Computed values

HfTi<sub>2</sub>Te<sub>4</sub> (C2/m) by r2SCAN+rVV10 -> volume per atom 25.5 Å3/atom
Hf<sub>6</sub>C<sub>4</sub>As (Cmcm) by r2SCAN -> volume per atom 14.5 Å3/atom
Ca<sub>2</sub>PtO<sub>4</sub> (Cmmm), at 12 GPa by MACE-MPA-0 (machine-learned potential) -> volume per atom 13.2 Å3/atom
Y<sub>2</sub>Rh<sub>2</sub>Ga (C2/c) by r2SCAN -> volume per atom 20.0 Å3/atom
TaPt<sub>2</sub>S<sub>2</sub>Se<sub>4</sub> (P3m1), -1% uniaxial strain along [11-20] by r2SCAN+D3(BJ) -> volume per atom 21.2 Å3/atom
Hf<sub>3</sub>Ni<sub>4</sub>P<sub>4</sub> (Immm) by r2SCAN -> volume per atom 13.5 Å3/atom
C12H5N5O2S6 (P-1) by r2SCAN+rVV10 -> volume per atom 12.8 Å3/atom
Sc<sub>2</sub>Ir (Fd-3m) by r2SCAN -> volume per atom 19.2 Å3/atom
C<sub>18</sub>H<sub>6</sub>Ag<sub>2</sub>N<sub>14</sub> (P2<sub>1</sub>/c) by r2SCAN+rVV10 -> volume per atom 11.8 Å3/atom
Ba<sub>2</sub>ScInO<sub>6</sub> (Fm-3m) by r2SCAN -> volume per atom 14.9 Å3/atom
ordered Ba<sub>0.8</sub>Ca<sub>0.2</sub>Te (I4/mmm), +1.6% biaxial strain in the (110) plane by r2SCAN -> volume per atom 43.1 Å3/atom
Mg<sub>2</sub>ZnAl (P6<sub>3</sub>/mmc) by r2SCAN -> volume per atom 18.9 Å3/atom
ScWCr (Imma) by r2SCAN -> volume per atom 17.4 Å3/atom
RuCoSi4 (R-3m), at 10 GPa by PET-OMat-S (machine-learned potential) -> volume per atom 13.3 Å3/atom
Mn8FeGe7N16 (P-4) by r2SCAN -> volume per atom 11.6 Å3/atom
C<sub>7</sub>H<sub>10</sub>N<sub>2</sub>O<sub>6</sub> (P2<sub>1</sub>) by r2SCAN+rVV10 -> volume per atom 8.7 Å3/atom
K<sub>2</sub>ZnSiO<sub>4</sub> (Pca2<sub>1</sub>) by r2SCAN -> volume per atom 14.3 Å3/atom
ZrIn3 (I4/mmm) by r2SCAN+SOC -> volume per atom 22.3 Å3/atom
AlIn3N2PAs (P1) by PET-MAD-S 1.6 (machine-learned potential) -> volume per atom 19.0 Å3/atom
La<sub>6</sub>As<sub>2</sub>PSb<sub>3</sub> (C2/m) by HISS -> volume per atom 31.9 Å3/atom
γ-U by HSE06 -> volume per atom 19.3 Å3/atom; vs measured: volume 22.03 Å³/atom (diffraction)
Mg<sub>3</sub>Pd<sub>7</sub> (C2/m) by r2SCAN -> volume per atom 15.3 Å3/atom
ordered Sr<sub>2</sub>Pt<sub>2</sub>In<sub>0.5</sub>Ga<sub>0.5</sub>Sn<sub>3</sub> (P1) by PET-MAD-S 1.6 (machine-learned potential) -> volume per atom 24.8 Å3/atom
KSn(SO<sub>4</sub>)F (P-1) by r2SCAN -> volume per atom 16.6 Å3/atom; vs measured: volume 16.49 Å³/atom (diffraction)